crystal	space group	system	method	result	experiment
Cr₃CaCs₄I₁₂	#204	-	r2SCAN	maximum local magnetic moment 3.75 Bohr magnetons; magnetisation μ_0M 0.17 T; energetic preference for ferromagnetism over the lowest-lying alternative ordering 85 meV per magnetic atom	-
monoclinic Cu2GeS3	Cc	-	HSE06	computed lowest direct bandgap 1.35 eV; ρ_calc 4.39 g/cm3; decomposition energy (negative if stable) -27 meV per atom	band gap 1.65 eV (powder, 295 K, quantum-efficiency edge), density 4.36 g/cm³
TaLi₃O₄	#186	-	the Bethe-Salpeter equation (on r2SCAN's bands)	BSE binding energy of the lowest singlet exciton 1.969 eV; E(first bright exciton) − E(S_1) 209 meV; energy spacing from the lowest singlet exciton (S_1) to the first nondark one 20 meV; total oscillator strength per unit volume of the lowest-energy bright exciton 0.43 per nm³; oscillator strength f of the lowest-energy bright exciton, maximized over light polarization 1.3 per nm³; singlet–triplet energy gap ΔE_ST 487.7 meV	-
PtLi₂Si₃	#194	anion: Si	r2SCAN	ΔE_hydrolysis (to SiH₄) -2.46 eV per H₂O	-